Computed values

ScPt8P2 (scandium platinum phosphide) (C2/m) | r²SCAN | calculated band gap E_g: 0.00 eV
intermetallic V3Re (Fm-3m) | GGA-PBEsol | volume: 13.2 Å³/atom
intermetallic Sc4IrBi (P21/m) | r²SCAN | spin contribution to the total magnetic moment with SOC: 1.13 μB per formula unit
Au(111) on Ca-ended CaTiO3(010) (orthorhombic perovskite structure) | r2SCAN+rVV10 with HSE06 band edges | barrier height Φ_Bn: 2.01 eV
TaCo9Al2 (P4/mmm) | r2SCAN with spin–orbit coupling | magnetocrystalline anisotropy coefficient: -0.91 MJ/m³ | magneto-crystalline anisotropy energy E_MCA: -0.089 meV per magnetic atom | spin-only magnetisation: 1.12 T
amorphous As42Se35Te23 | r²SCAN (remark: a learned potential made the glass) | ε_s: 15.994
CaAlAsO (P63mc) | r²SCAN | average Ca vibrational frequency ω_av: 186 cm-1 | average Al vibrational frequency ω_av: 356 cm-1 | average As vibrational frequency ω_av: 171 cm-1 | average O vibrational frequency ω_av: 393 cm-1
intermetallic Zr2CoAu (Amm2) | r²SCAN | Néel temperature: 210 K | mean-field ordering temperature: 332 K | T_CW: 175 K | spin-wave bandwidth: 194 meV | maximum spin-wave velocity: 43 km s⁻¹
LiGaCrO4 (lithium gallium chromium oxide) (C2/c) | r2SCAN+U | electron effective mass at 7° from the a axis: 2.5 m0 | electron effective mass along b: 2.9 m0 | m_e* at 7° from the ab-plane normal: 4.6 m0
WMoGa (I4mm) | PET-OMat-S (machine-learned potential) | lowest optical phonon frequency at Γ (imaginary shown as negative): 144.4 cm-1
MnTeSe4 (C2/m) | r2SCAN with spin–orbit coupling | m_orb(Mn) for M ∥ b: 0.030 Bohr magnetons
LaPtGe3 (lanthanum platinum germanide) (I4mm), +1.5% uniaxial deformation along [001] | GGA-PBEsol | volume: 20.0 Å³/atom
intermetallic Sr2MgPt2Al (Ibam) | r²SCAN | ratio of absorption cross-section to particle volume for a small sphere suspended in water at wavelengths of 400 to 700 nm: 30 μm²/μm³ | ratio of absorption cross-section to particle volume for a small sphere suspended in water at wavelengths of 700 to 1350 nm: 5.2 μm²/μm³
CaZr4O9 (calcium zirconium oxide) (C2/m), n-type conduction | HSE06 with spin–orbit coupling | Seebeck coefficient at 900 K and a carrier concentration of 1e+18 cm⁻³: -641 uV/K | Seebeck coefficient at 900 K and a carrier concentration of 1e+19 cm⁻³: -443 uV/K | Seebeck coefficient at 900 K and a carrier concentration of 1e+20 cm⁻³: -245 uV/K | Seebeck coefficient at 900 K and a carrier concentration of 1e+21 cm⁻³: -57 uV/K
SrIn2P2 (strontium indium phosphide) (P63/mmc) | HSE | calculated minimum vertical gap between the valence and conduction bands: 1.02 eV | calculated band gap with SOC: 1.02 eV
BaHAsO4·H2O (Pbca) | r²SCAN | m_e*: 0.51 m0
Sc6Bi5Te (scandium bismuth telluride) (C2/m) | r2SCAN+rVV10 | elastic stiffness C11: 117 GPa | elastic stiffness C12: 35.5 GPa | elastic stiffness C13: 48.1 GPa | elastic stiffness C22: 116 GPa | elastic stiffness C23: 48.0 GPa | elastic stiffness C33: 104 GPa
AlB2N3 (P63mc) | HSE06+BSE | ground-state direct-exciton binding energy: 0.390 eV | energy of the first bright exciton: 6.175 eV | n(589 nm) with excitonic effects: 2.188
double perovskite Sr2DyNbO6, substitutional Mg on the Dy site (MgDy), growth conditions most conducive to defect formation | r2SCAN with HSE06 band edges | formation energy E_f of the defect with charge +2 for a Fermi level at the top of the valence band: -0.65 eV | formation energy E_f of the defect with charge +1 for a Fermi level at the top of the valence band: 0.34 eV | formation energy E_f of the defect with charge 0 for a Fermi level at the top of the valence band: 1.34 eV | formation energy E_f of the defect with charge -1 for a Fermi level at the top of the valence band: 2.42 eV
CaZn2P2 (calcium zinc phosphide) (P-3m1), n-type conduction | HSE06 with spin–orbit coupling | maximum PF/τ at room temperature: 17 ×10¹⁰ W/(m K² s) | maximum PF/τ at 600 K: 48 ×10¹⁰ W/(m K² s) | maximum PF/τ at 900 K: 85 ×10¹⁰ W/(m K² s)
In3PAs2(100) surface (Imm2), thickness t = 4.3 Å | r²SCAN | valence band maximum below the vacuum level: 5.42 eV
LaHfB4 (lanthanum hafnium boride) (P6/mmm) | r²SCAN | avg. Bader vol. (La): 19.2 Å^3 | avg. Bader vol. (Hf): 11.3 Å^3 | avg. Bader vol. (B): 10.0 Å^3
BeCdSn2As4 (I-42m) | HSE06 with spin–orbit coupling | thermoelectric power of the undoped crystal at room temperature with density-of-states scattering: -654 uV/K | thermoelectric power of the undoped crystal at 600 K with density-of-states scattering: -488 uV/K | thermoelectric power of the undoped crystal at 900 K with density-of-states scattering: -363 uV/K
SnGeS3 (P21/c), substitutional N on the S site (NS), Wyck. 4e, frac. coords 0.05 0.68 0.92, defect's lowest-energy growth limit | r2SCAN+rVV10 with HSE06 band edges (remark: further charges may be stable) | defect formation energy at mid-gap: 1.71 eV
glassy Si0.74Y0.26O1.87 | r2SCAN+rVV10 (remark: a learned potential made the glass) | average O Born effective charge Z*: -1.77 e | average Si Born effective charge Z*: 3.23 e | average Y Born effective charge Z*: 3.52 e
tetragonal molybdenum(IV) oxide | PET-OMat-S (machine-learned potential) | volume: 12.0 Å³/atom; vs lab value: volume = 11.02 Å³/atom (diffraction)
Ba2Ag5In5 (Amm2) | r²SCAN | imaginary part of the interband dielectric function at 3 eV: 11 | imaginary part of the interband dielectric function at 5 eV: 3.7
MgSnP2O7 (P21/c) | r²SCAN | hull distance: 36 meV atom⁻¹ | crystal binding energy relative to isolated atoms: 5.26 eV atom⁻¹ | crystal density: 3.66 g/cm3 | formation energy E_f calculated with spin–orbit coupling (SOC): -2.378 eV atom⁻¹
intermetallic Ta5V (P4/mmm) | r²SCAN | crystal density: 15.29 g/cm3 | average distance from each atom to its closest neighbor: 2.803 Å | a-axis length: 3.254 Å | unit cell dimension c: 9.800 Å | mean distance d_avg of the 8 nearest atoms from the V site: 2.757 Å
Fm-3m LaS(100)/P63/mmc MgMoN2(10-12) stack | r2SCAN+rVV10 | minimum interfacial distance: 2.47 Å | interface dipole potential step ΔV: -2.46 eV
Lu2SSe2 (Immm) | r²SCAN | volume: 26.0 Å³/atom
CdScNpO6 (cadmium scandium neptunium oxide) (P-31c) | r2SCAN with spin–orbit coupling | valence-band spin splitting: 0.00 meV | VB spin-splitting coefficient α: 0.00 eV Å | CB spin splitting: 0.00 meV | linear spin-splitting coefficient of the conduction band: 0.00 eV Å